Nb$_{4}$CoRu$_{5}$ [C2/m, No. 12] | r2SCAN | mean net atomic charge of Nb from Bader analysis 1.23 e | mean net atomic charge of Co from Bader analysis -0.32 e | mean net atomic charge of Ru from Bader analysis -0.92 e
Sr4AgGa3 [Pmm2] | r2SCAN | B$_{0}$ 31 GPa
TeO$_{2}$(100) covered by hexagonal C(0001) | r2SCAN+rVV10 (remark: this method failed a lab check: work of separation) | work of separation W$_{sep}$ 0.23 J m-2
HfPd12In3 [P4/mmm] | r2SCAN | unscreened intraband plasma energy 3.74 eV | lowest unscreened intraband plasma energy over electric-field directions 2.59 eV | plasmonic quality factor −ε$_{1}$/ε$_{2}$ at 633 nm 0.06 | solar-weighted absorptance of an optically thick sample 40 % | daylight transmittance of a 10 nm film 16 % | width of the hyperbolic frequency range 0.00 eV
bixbyite indium oxide, nearest-neighbor $\mathrm{V_{In}}$–$\mathrm{H_{i}}$ pair | PBE0 (remark: the host may rearrange around v_In–H_i(+1)) | binding energy of the complex (positive = bound) for ($\mathrm{V_{In}}$–$\mathrm{H_{i}}$)$^{+}$ formed from $\mathrm{V_{In}}^{0}$ + $\mathrm{H_{i}}^{+}$ 1.31 eV
GaAs0.625Sb0.375/GaAs on GaAs(110) | HSE06+SOC | E$_{c}$(GaAs) - E$_{c}$(GaAs$_{0.625}$Sb$_{0.375}$) -0.0860 eV | E$_{v}$(GaAs$_{0.625}$Sb$_{0.375}$) - E$_{v}$(GaAs) 0.545 eV | calculated band gap E$_{g}$ of GaAs$_{0.625}$Sb$_{0.375}$ 0.846 eV | calculated band gap E$_{g}$ of GaAs 1.30 eV
Li$_{6}$SbTe$_{2}$ [P$\bar{3}$m1, No. 164] | r2SCAN+D4 | average volume per atom 22.7 Å3/atom
GaCrSe3 [Cmc21], at 300 K | r2SCAN+rVV10 | single-grain lattice thermal conductivity κ$_{l}$ (a axis, 100 nm grain) 10 W m-1 K-1 | κ$_{L}$ along b in a single 100 nm grain 0.49 W m-1 K-1 | κ$_{L}$ along c in a single 100 nm grain 6.1 W m-1 K-1
NbHfTaC$_{3}$ [Imm2, No. 44] | r2SCAN | average volume per atom 11.6 Å3/atom
Ru$_{4}$Rh$_{5}$ [I4/mmm, No. 139] | PET-OMAD-S (machine-learned potential) | average volume per atom 13.4 Å3/atom
SrAg$_{3}$In [Imma, No. 74] | r2SCAN | Sr 4d projected DOS at the Fermi level (states/eV per Sr atom) 0.72 | Ag 4d projected DOS at the Fermi level (states/eV per Ag atom) 0.052 | In 5s projected DOS at the Fermi level (states/eV per In atom) 0.095 | In 5p projected DOS at the Fermi level (states/eV per In atom) 0.94
CuCr$_{2}$Se$_{4}$ [Fd$\bar{3}$m, No. 227] | HSE06 | calculated bandgap energy 0.00 eV [expt.: band gap = 0 eV (spinel, metallic, no gap)]
SrFe2(P2O7)2 [P-1] | r2SCAN+U | rms vibrational amplitude of Sr in the a direction at 298 K 0.149 Å | r.m.s. amplitude of vibration of strontium parallel to the b axis at 298 K 0.090 Å | r.m.s. amplitude of thermal vibration of Sr along the c-axis at T = 298 K 0.123 Å | rms vibrational amplitude of Fe in the a direction at 298 K 0.072 Å | r.m.s. amplitude of vibration of iron parallel to the b axis at 298 K 0.072 Å | r.m.s. amplitude of thermal vibration of Fe along the c-axis at T = 298 K 0.075 Å
La3Ni2Cu2Ge2Si2 [Immm] | r2SCAN | reflectance at a wavelength of 450 nm 43 % | reflectance at a wavelength of 550 nm 44 % | reflectance at a wavelength of 633 nm 44 % | reflectance at a wavelength of 650 nm 45 %
TaRuFeIn [F$\bar{4}$3m, No. 216] | AM05 | c$_{44}$ 119.1 GPa | isotropic Poisson ratio (VRH) 0.294 | aggregate compressional wave velocity V$_{P}$ 5.469 km s⁻¹ | isotropic aggregate V$_{S}$ 2.952 km s⁻¹ | Debye temperature from elastic constants 399.9 K
GdBiFe$_{2}$O$_{6}$ [Pmc2$_{1}$, No. 26], share: 17 | PBE0 with 17% exact exchange | PBE0 band gap with 17% exact exchange 3.19 eV [expt.: GdBiFe2O6 (alloy, Pnma): band gap = 1.8 eV (UV-vis absorption)]
behierite (tantalum borate) | r2SCAN | r2SCAN band gap without spin-orbit coupling 4.04 eV
SrMnAs2 [I4/mmm], at 1.5 GPa | rVV10 | total magnetic moment per atom 0.00 Bohr magnetons per atom
cubic yttrium oxide, nearest-neighbor $\mathrm{V_{Y}}$–$\mathrm{H_{i}}$ pair | PBE0 | metastable charge-state transition level (2-/-) referenced to the VBM 1.88 eV
RbCdAs [P4/nmm] | r2SCAN | formation enthalpy -0.54 eV atom⁻¹
TaO$_{2}$F (tantalum dioxyfluoride) [Imma, No. 74], electron transport | r2SCAN+SOC | peak relaxation-time-normalized power factor at 300 K 14 ×10¹⁰ W/(m K² s) | peak relaxation-time-normalized power factor at 600 K 47 ×10¹⁰ W/(m K² s) | peak relaxation-time-normalized power factor at 900 K 83 ×10¹⁰ W/(m K² s)
LiPaCl$_{5}$ [C2/c, No. 15] | r2SCAN+rVV10 | principal component of the electric field gradient at the lithium site -0.029 ×10²¹ V/m² | EFG asymmetry parameter η at the Li site 0.41 | size of the Li NMR quadrupolar coupling C$_{Q}$ 0.028 MHz | maximum lithium nuclear quadrupole resonance (NQR) frequency 0.015 MHz
scheelite-type scandium vanadate | r2SCAN+rVV10 | average volume per atom 10.3 Å3/atom [expt.: ScVO4 (I41/amd): volume = 11.72 Å³/atom (diffraction)]
Ag$_{3}$Zn$_{7}$Ga [P3m1, No. 156] | r2SCAN | average volume per atom 16.1 Å3/atom